Computed values

NbGaSi (Fdd2); r2SCAN+D4; magnetization M 0.00 μB per atom
Zr3TiO8 (I-42m), Nb on Ti's site; DFT-HSE06; ε(+/0) − Ev 4.04 eV; Ec − ε(+/0) 1.09 eV
In3GaP3As (Pm), under 6 GPa; DFT-HSE06; mean atomic volume 23.2 Å^3/atom
Y2Pd4AuGe3 (P-4m2); DFT-r2SCAN; average partial charge on yttrium by Bader partitioning 1.82 e; average partial charge on palladium by Bader partitioning -0.72 e; average partial charge on gold by Bader partitioning -0.63 e; average partial charge on germanium by Bader partitioning -0.04 e
C6H11AuCl2S3 (P2_12_12_1); r2SCAN+D3(BJ) (remark: doubtful: the cell isn't fully relaxed); mean atomic volume 12.0 Å^3/atom [expt.: volume = 12.50 Å³/atom (173 K, diffraction)]
Sr2LuPt7P3 (I-4m2); the bands' velocities (r2SCAN, with PBEsol's spin-orbit correction); unscreened plasma frequency (r2SCAN, spin-orbit corrected where applicable) 2.30 eV
PtSnGe (F-43m); DFT-r2SCAN; single-crystal elastic constant C11 148 GPa; single-crystal elastic constant C12 101 GPa; single-crystal elastic constant C44 16.8 GPa
cubic GaSb (100)/tetragonal KGa3 (112); r2SCAN+rVV10 with HSE06 band edges; valence band step from KGa3 to GaSb 0.31 eV; conduction band step from KGa3 to GaSb 0.40 eV
Ca6RuN5 (Cmcm); DFT-r2SCAN (remark: Some of its fitted couplings may be false, so none of these values can be relied on); Néel temperature TN 1.7 K; mean-field ordering temperature 2.6 K; Curie-Weiss temperature θCW -0.51 K; bandwidth of spin-wave excitations 2.5 meV; maximum spin-wave velocity 0.74 km s⁻¹; minimum magnon velocity v_min 0.28 km s⁻¹
LaNiSiN (P4/nmm); DFT-r2SCAN; single-crystal elastic constant C11 218 GPa; single-crystal elastic constant C12 98.6 GPa; single-crystal elastic constant C13 107 GPa; single-crystal elastic constant C33 283 GPa; single-crystal elastic constant C44 80.0 GPa; single-crystal elastic constant C66 69.2 GPa
BaSrBi4S12 (C2/m); DFT-r2SCAN; formation energy per atom -0.42 eV per atom
Ca2TiO4 (I4/mmm), (001) surface, ending in O over Ca; DFT-r2SCAN; surface energy σ 1.04 J/m^2
amorphous As24Se76; r2SCAN+rVV10 (remark: a learned potential made the glass); mass density (ρ) 4.33 g/cc
Cs2TeSe4 (C2/m); r2SCAN+rVV10; mean atomic volume 35.1 Å^3/atom
Mn4(PO4)3 (Cc); r2SCAN+U; effective density of states at the valence band edge at 300 K 4.1e+20 cm⁻³; energy offset ΔE to the next same-spin valence band 0.00 eV; E_VBM − E_VBM(opposite spin) 1.14 eV
Y5CTe4 (I4); r2SCAN+rVV10; single-crystal elastic constant C11 126 GPa; single-crystal elastic constant C12 37.6 GPa; single-crystal elastic constant C13 32.2 GPa; single-crystal elastic constant C44 28.0 GPa; single-crystal elastic constant C66 25.4 GPa